DFT results

- Mn$_3$OF$_5$ (C2/m, #12): r2SCAN+U and HSE06 highest longitudinal-optic (LO) polar mode frequency 627 1/cm
- FeSc$_2$AlO$_6$ (P$\bar{6}$m2, #187): r2SCAN+U shear modulus 94 GPa, Young modulus 245 GPa
- L10 CoPt (P4/mmm, #123): r²SCAN shear modulus 98.2 GPa, Young modulus 258 GPa, lateral contraction ratio ν 0.31, density 15.8 g/cc, bulk modulus (K) 229 GPa, universal elastic anisotropy index 1.6; vs experiment: CoPt (phase not stated): Young's modulus 196.13 GPa (tempered after quenching, partly ordered); CoPt (phase not stated): density 15.7 g/cm³ (X-ray density)
- AgGaTe$_2$ (P$\bar{4}$m2, #115), 300 K: r2SCAN+rVV10 ω at 50% κ$_{ph}$ accumulation (100 nm grains) 43 1/cm, ω at 90% κ$_{ph}$ accumulation (100 nm grains) 89 1/cm
- BiZn$_2$VO$_6$ (P$\bar{1}$, #2), electron carriers: HSE06+SOC thermopower at 600 K for a doping level of 1e+18 cm⁻³ -784 μV K⁻¹, thermopower at 600 K for a doping level of 1e+19 cm⁻³ -585 μV K⁻¹, thermopower at 600 K for a doping level of 1e+20 cm⁻³ -387 μV K⁻¹, thermopower at 600 K for a doping level of 1e+21 cm⁻³ -188 μV K⁻¹
- SrTa2O4 (Pbcm), no spin: r²SCAN density 9.14 g/cc, cohesive energy E$_c$ 7.02 eV/atom
- CuAlSeS (I2$_1$2$_1$2$_1$, #24), Se vacancy: r2SCAN with HSE06 band edges emission linewidth at 300 K for hole capture by the -1 charge state 0.30 eV
- RhPt5 (C2/m): r²SCAN mean combined spin moment of each Rh atom and the polarization it induces 1.08 μ_B
- Y6Ge3S14 (P3): HSE06 calculated E$_g$^dir 2.11 eV, calculated band-gap energy (incl. SOC) 1.98 eV
- rutile ZnF$_2$ (P4$_2$/mnm, #136): optB88-vdW unit cell dimension a 4.747 Å, cell length c 3.167 Å; vs experiment: a = 4.704, c = 3.134 Å (293 K, diffraction)
- Ca3Cd2In (Cmmm): r²SCAN N(E$_F$) 0.54 per eV per atom
- PtInF$_6$ (C2/m, #12): rVV10 (remark: without LO-TO splitting) maximum zone-center phonon frequency (no LO-TO splitting) 496 1/cm
- orthorhombic CsPbBr$_3$: r2SCAN+rVV10 shifted to the HSE06 gap calculated E$_{onset}$ − E$_g$ 0.09 eV, photon energy hν at the 10 per micron onset of direct absorption 3.40 eV, α$_{dir}$(589 nm) 0.00 per μm, photovoltaic efficiency limit of a 0.5 μm film from direct optical transitions 8.2 %
- SrMgP$_3$O$_2$N$_5$ (P2$_1$/c, #14), Al substituting for Mg: DD-RSH-CAM (remark: further charges may be stable) trap level E$_t$ − E$_v$ (+/-) 5.80 eV, trap depth E$_c$ − E$_t$ (+/-) 1.14 eV
- Be$_2$Ge$_2$As$_3$P (C2, #5), 600 K: r²SCAN phonon frequency below which 50% of the heat is carried 67 1/cm, phonon frequency below which 90% of the heat is carried 119 1/cm
- Mn$_2$IrRh$_2$PtAl$_2$ (P$\bar{4}$m2, #115), P$\bar{4}$m2-ordered, unlike-pair fraction 33%: r²SCAN net magnetic moment μ 1.15 μB/atom